- Heusler ScAu2In: r²SCAN hyperbolic bandwidth 0.00 eV, chroma C* 12, lightness in CIE L*a*b* colour space 82, CIELAB red–green component 1, yellowness (b*) 12, smallest eigenvalue of the plasma frequency tensor 6.13 eV
- Ti2ReCu2H2 in I4mm: r²SCAN magnetic moment per atom 0.0 μB/atom
- In2GaAs3 in I-4m2: PET-OMAD-S (machine-learned potential) C44 36.86 GPa, ν_VRH 0.288, empirical Vickers hardness estimate 4.187 GPa, longitudinal sound velocity vl (polycrystalline) 4.112 km s⁻¹, transverse acoustic velocity vT in polycrystalline form 2.244 km s⁻¹, Debye temperature ΘD from the average sound velocity 250.4 K
- MoSiAs in No. 129: GGA-PBE (remark: without LO-TO splitting) maximum zone-center phonon frequency (no LO-TO splitting) 436 cm-1
- InAl2NAs2 in I-4m2, +1% biaxial strain in the (001) plane: GGA-PBEsol lowest optical-branch frequency at the BZ center (negative for an imaginary mode) 54.64 cm-1
- RbPbF3 in No. 160: r²SCAN volume 22 Å³ per atom
- CaBiI in No. 129: r2SCAN+rVV10 formation energy from the elements -1.2 eV per atom
- Hg4BClF3 in Pm: r2SCAN+rVV10 width of the transparency window above the lowest plasmon 1.28 eV, hyperbolic bandwidth 4.12 eV, chroma C* 1, lightness in CIE L*a*b* colour space 73, CIELAB red–green component -1, yellowness (b*) 0.00
- CsGeH3 in No. 160: r²SCAN formation energy from the elements -0.2 eV per atom
- MnSnI4 in No. 12: r2SCAN+rVV10 crystallographic density Dx 5.05 g/cm3, decomposition energy ΔEd (compound minus competing phases) 16 meV/atom, crystal binding energy relative to isolated atoms 2.77 eV per atom
- HfTiN in No. 31: GGA-PBEsol crystallographic density Dx 9.803 g/cm3, average nearest-neighbor distance 2.123 Å, a 3.119 Å, unit-cell parameter b 5.152 Å, c-axis lattice parameter 5.067 Å, average distance from the Hf site to its 3 nearest neighbors 2.209 Å
- Hf2GeO6 in C2/c: r²SCAN crystallographic density Dx 9.21 g/cm3, decomposition energy ΔEd (compound minus competing phases) 81 meV/atom, crystal binding energy relative to isolated atoms 6.81 eV per atom
- KTlS in No. 194: r²SCAN computed Eg (direct) 2.04 eV
- KMn2SnO6 in No. 63: GGA-PBE volume 16 Å³ per atom
- BN in No. 42, +1% biaxial strain in the (010) plane, other dimensions held: HSE06 computed Eg^dir 5.832 eV; vs measured: BN (hexagonal (h-BN), P63/mmc): smallest direct gap 6.45 eV (film, doped, 300 K, photocurrent excitation spectroscopy)
- TaWB3 in No. 63: r²SCAN formation energy from the elements -0.6 eV per atom